Calculated properties

When Au6 Mg1 Ti1 (C2/m, No. 12) is calculated with DFT (r2SCAN), the ΔE_hull is 33 meV atom⁻¹, the cohesive energy per atom is 3.73 eV atom⁻¹, the Fermi-level density of states is 0.40 per eV per atom, the band value of the electronic specific heat coefficient is 7.52 mJ/(mol K²), the mass per unit volume is 15.23 g/cm³ and the spin-orbit-corrected formation energy per atom is -0.379 eV atom⁻¹.
We ran DFT (r2SCAN) on Co1 Ru1 Ta1 Zn1 (F-43m, No. 216) and found that its ΔE_hull is 25 meV atom⁻¹, its cohesive energy per atom is 5.40 eV atom⁻¹, its Fermi-level density of states is 0.13 per eV per atom, its band value of the electronic specific heat coefficient is 1.20 mJ/(mol K²), its mass per unit volume is 12.43 g/cm³ and its spin-orbit-corrected formation energy per atom is -0.295 eV atom⁻¹.
When ZrMn6Fe6 (Cm) is calculated with DFT (r2SCAN), the ΔE_hull is 71 meV atom⁻¹, the cohesive energy per atom is 4.06 eV atom⁻¹, the Fermi-level density of states is 0.52 per eV per atom, the band value of the electronic specific heat coefficient is 16.0 mJ/(mol K²) and the mass per unit volume is 7.07 g/cm³.
We ran DFT (r2SCAN) on Au1 Cu1 (I41/amd, No. 141) and found that its ΔE_hull is 21 meV atom⁻¹, its cohesive energy per atom is 3.69 eV atom⁻¹, its Fermi-level density of states is 0.28 per eV per atom, its band value of the electronic specific heat coefficient is 1.32 mJ/(mol K²), its mass per unit volume is 14.77 g/cm³ and its spin-orbit-corrected formation energy per atom is -0.047 eV atom⁻¹. In experiments on Au1 Cu1 (tetra-auricupride, P4/mmm), the density is 15.03 g/cm³. In experiments on Au1 Cu1 (P4/mmm), the formation enthalpy is -18 kJ/mol, or -0.0932 eV per atom (at 320 K, by liquid tin solution calorimetry).
When Al6 Ru5 Zn1 (Immm, No. 71) is calculated with DFT (r2SCAN), the ΔE_hull is 0.0 meV atom⁻¹, the cohesive energy per atom is 5.25 eV atom⁻¹, the Fermi-level density of states is 0.22 per eV per atom, the band value of the electronic specific heat coefficient is 6.2 mJ/(mol K²) and the mass per unit volume is 7.57 g/cm³.
We ran DFT (r2SCAN) on Fe3 Ni4 Pt4 (Immm, No. 71) and found that its ΔE_hull is 55 meV atom⁻¹, its cohesive energy per atom is 5.25 eV atom⁻¹, its Fermi-level density of states is 0.74 per eV per atom, its band value of the electronic specific heat coefficient is 19.2 mJ/(mol K²), its mass per unit volume is 13.86 g/cm³ and its spin-orbit-corrected formation energy per atom is -0.211 eV atom⁻¹.
When Ga3 Mg2 Ru1 (P63/mmc, No. 194) is calculated with DFT (r2SCAN), the ΔE_hull is 48 meV atom⁻¹, the cohesive energy per atom is 3.33 eV atom⁻¹, the Fermi-level density of states is 0.49 per eV per atom, the band value of the electronic specific heat coefficient is 6.90 mJ/(mol K²) and the mass per unit volume is 6.01 g/cm³.
We ran DFT (r2SCAN) on Al1 Hf3 Mn8 (Cm, No. 8) and found that its ΔE_hull is 66 meV atom⁻¹, its cohesive energy per atom is 4.18 eV atom⁻¹, its Fermi-level density of states is 0.69 per eV per atom, its band value of the electronic specific heat coefficient is 19.4 mJ/(mol K²), its mass per unit volume is 9.01 g/cm³ and its spin-orbit-corrected formation energy per atom is -0.139 eV atom⁻¹.